First-principles data

Crystal, Symmetry, System, Functional, Remark, Result, measured
LaY2Cu2, P4/mbm, -, DFT (r2SCAN), -, absorption of a small sphere in water (400 to 700 nm) 26 μm²/μm³; absorption of a small sphere in water (700 to 1350 nm) 4.4 μm²/μm³, -
Zn2Mg15La2, R-3m, -, DFT (r2SCAN), -, colour CIELAB (L*) 87; colour CIELAB (a*) 2; colour CIELAB (b*) 2; colour CIELAB (C*) 3, -
Ag2Pd5Mn, I4/mmm, -, DFT (r2SCAN), -, magnetisation 0.48 T; spin polarisation at Fermi level -37 %, -
InCa3P3, Pnma, -, DFT (r2SCAN), -, energy above hull 0.0 meV/atom; cohesive energy 3.85 eV/atom; density 3.22 g/cm³, "density = 3.25 g/cm³ (orthorhombic, X-ray density)"
PdTa2Ti, P4mm, -, DFT (r2SCAN), -, colour CIELAB (L*) 82; colour CIELAB (a*) -1; colour CIELAB (b*) 7; colour CIELAB (C*) 7, -
PtMn, P4/mmm, -, HSE12, -, volume 15.3 Å³/atom, volume = 14.66 Å³/atom (diffraction)
inverse perovskite Ba3SiO, -, (121) face, r2SCAN+rVV10, perhaps lowered by a distortion, surface energy 0.60 J/m2, -
MgTa3, P4/mmm, -, hybrid DFT (HSE06), -, lowest optical phonon at the zone centre (negative if imaginary) 100.7 cm⁻¹, -
Al8GaSi, P1, -, WC, -, density of states within about 0.2 eV of the Fermi level 0.406 states/eV per atom, -
amorphous 24.7Li2O-75.3B2O3 (mol%), -, -, r2SCAN+rVV10, a learned potential made the glass, mean Born charge (B) 2.24 e; mean Born charge (Li) 1.08 e; mean Born charge (O) -1.56 e, -
RhPtP, Pcca, -, hybrid DFT (HSE06), -, calculated band gap 0.00 eV, -
Heusler SnTiRu2, Fm-3m, "vacant Ru site, in the growth that favours it most", r2SCAN with HSE06 band edges, further charges may be stable, formation energy with Fermi level at valence band top (charge -2) 0.01 eV, -
amorphous W70B18Nb12, -, -, DFT (r2SCAN), a learned potential made the glass, Kubo-Greenwood resistivity at 300 K 156 μΩ cm, -
Ag5BiO5, C2/m, -0.8% biaxial strain in the (001) plane, DFT (r2SCAN), -, volume 14.5 Å³/atom, -
Bi4Au3La3, I-43d, "inner-shell 4f electrons of Bi atoms, reference: bismuth, in space group 166", DFT (r2SCAN), -, binding energy from the valence band top 156.28 eV; binding energy shift -0.72 eV; initial state part of the shift -0.65 eV; screening part of the shift -0.07 eV, -
CuBe2GaSe4, I-42m, -, DFT (r2SCAN), -, mean Bader charge (Cu) 0.39 e; mean Bader charge (Be) 1.63 e; mean Bader charge (Ga) 1.09 e; mean Bader charge (Se) -1.19 e, -
Ga3IrTi2, P63/mmc, -, DFT (r2SCAN), -, states at Fermi level with spin-orbit coupling 0.45 per eV per atom, -
ordered GaSn0.5Ge0.5S3, Fdd2, -, "HSE06, corrected for spin-orbit coupling", -, calculated band gap 2.08 eV, -
Ga4CoGd2Ge2, I4/mmm, -, DFT (r2SCAN), -, shear modulus 59 GPa; Young's modulus 145 GPa, -
PtGeS, Pca21, -, DFT (r2SCAN), -, lattice constant a 5.896 Å; lattice constant b 5.936 Å; lattice constant c 5.868 Å; density 9.696 g/cm³; mean distance to the nearest neighbour 2.370 Å, -
Mg2YbSb2, P-3m1, -, r2SCAN+rVV10, -, colour CIELAB (L*) 64; colour CIELAB (a*) -1; colour CIELAB (b*) -10; colour CIELAB (C*) 10, -
C18H26N4NiO4, P-1, -, r2SCAN+rVV10, -, hole mass (along b) 13 m_e, -
SbS2H, Pnma, -, r2SCAN+rVV10 shifted to the HSE06 gap, -, calculated onset above band gap 0.38 eV; onset of direct absorption at 10 per μm 2.95 eV; direct absorption at 589 nm 0.00 per μm; efficiency of an ideal solar cell 0.5 μm thick by direct absorption 6.4 %, -
ordered CaPd2Ge0.5Si1.5, P-4m2, -, DFT (r2SCAN), -, quadrupole coupling size (Ge) 47.6 MHz; highest NQR line (Ge) 7.93 MHz, -
HfCrCuS4, Cm, -, DFT (r2SCAN), -, gap slope with pressure -53.4 meV/GPa; calculated gap slope with log volume 3.51 eV; calculated least direct gap slope with log volume 2.88 eV; log moment slope with log volume 0.28; hydrostatic bulk modulus 65.9 GPa, -
VYB4, Pbam, "(211) face, VYB4-terminated, with VYB4 beneath", DFT (r2SCAN), -, surface energy 2.46 J/m2, -
CdPd2Sm2, P4/mbm, -, r2SCAN+rVV10, -, bulk modulus 88 GPa, -
ZrPdSr2O6, P21/c, conduction-band electrons, HSE06 + SOC, -, Seebeck coefficient at 900 K (doping 1e+18 per cm³) -730 μV/K; Seebeck coefficient at 900 K (doping 1e+19 per cm³) -532 μV/K; Seebeck coefficient at 900 K (doping 1e+20 per cm³) -334 μV/K; Seebeck coefficient at 900 K (doping 1e+21 per cm³) -138 μV/K, -
MgCaPO3N, Pnma, -, DFT (r2SCAN), -, volume 12.3 Å³/atom, -
GaMg2SbN4, Pmn21, -, DFT (r2SCAN), -, volume 12.8 Å³/atom, -
PtNiGeO6, P-31c, -, r2SCAN+U, -, states at the Fermi level 0.27 per eV per atom, -
Cs8H3Br4Cl, R-3m, -, r2SCAN+rVV10, -, energy above hull 45 meV/atom; cohesive energy 2.67 eV/atom; density 3.62 g/cm³, -